1. Mn5O9F (P1, No. 1): r2SCAN+U+rVV10 monolayer thickness between outermost atomic centers 2.17 angstrom, layer strain upon isolation from the bulk -0.3 %, layer-to-layer distance in the crystal 4.38 angstrom, closest interlayer contact distance 2.83 angstrom
2. A15 trichromium silicide, -1% biaxial strain parallel to (111): PET-OMAD-S (machine-learned potential) lowest optical-branch frequency at the BZ center (negative for an imaginary mode) 219.2 cm⁻¹
3. SrAgBi (I41md, No. 109), at 1 gigapascals: r2SCAN atomic volume 30.8 Å³ per atom [lab value: SrAgBi (P63/mmc) at ambient pressure: volume = 29.10 Å³/atom (diffraction)]
4. InAl7As7P (Cm), +1.5% biaxial strain in the (100) plane: PBEsol hole effective mass (harmonic mean over directions) 0.232 mₑ, strain energy per atom 4.834 meV per atom, avg. in-plane stress (+ = tension) 2.216 GPa
5. Cd2OTe(1 1 0) surface (I-42d, No. 122), d_slab = 8.2 Å: r2SCAN E_vac − E_VBM 5.38 eV
6. Ag3MnSc3S8 (R-3m, No. 166): r2SCAN principal EFG component Vzz at the Ag site -3.04 ×10²¹ V/m², electric field gradient asymmetry η at the silver nucleus 0.18, principal EFG component Vzz at the Mn site -1.02 ×10²¹ V/m², electric field gradient asymmetry η at the manganese nucleus 0.00, absolute value of the nuclear quadrupole coupling constant of manganese 8.12 MHz, highest-frequency Mn NQR line 2.44 MHz
7. Al2SiS (I-42d, No. 122), uniaxial [100] strain of +1%: PET-MAD-S 1.6 (machine-learned potential) average κL at 300 K 25.40 W/m-K, κL (⊥ c, 300 K) 25.96 W/m-K, lattice thermal conductivity κL along c at 300 K 24.29 W/m-K, Tr(κL)/3 at 300 K with zero isotopic mass variance 25.61 W/m-K
8. Ag3Hf3S8 (R-3m, No. 166): r2SCAN Fermi-level density of states 0.39 per eV per atom
9. CaLaCuS3 (Cmcm, No. 63): BEEF-vdW heat of formation -1.74 eV/atom
10. La2RhAl3 (R-3m): r2SCAN B0 85 GPa
11. hexagonal molybdenum ditelluride: r2SCAN+rVV10 (s11 + s12) at T = 0 K 6.48 1/TPa, elastic compliance constant s13 at T = 0 K -1.70 1/TPa, elastic compliance constant s33 at T = 0 K 24.4 1/TPa
12. Na3MnCr3O8 (R-3m, No. 166): r2SCAN+U Mn 3d orbital occupancy per atom 4.8, normalized first moment of the occupied Mn 3d projected density of states about the VBM -4.46 eV, Cr 3d orbital occupancy per atom 4.1, normalized first moment of the occupied Cr 3d projected density of states about the VBM -2.14 eV, O 2p orbital occupancy per atom 5.1, normalized first moment of the occupied O 2p projected density of states about the VBM -3.38 eV
13. Ba3U2P2O5 (I4/mmm, No. 139): r2SCAN shifted to the HSE06 gap no(589 nm) 2.78, nc(589 nm) 3.78
14. C28H28CdCl2N8 (P-1, No. 2): HSE06 calculated energy band gap 4.88 eV
15. Li3CaFeN3 (R-3): r2SCAN saturation magnetic polarisation Js 0.40 T, electron spin polarisation at εF 100 %
16. YAlSe3 (Cmc21), (010) surface: r2SCAN+rVV10 surface semilocal ionization energy 6.64 eV, surface electron affinity at the semilocal level 4.41 eV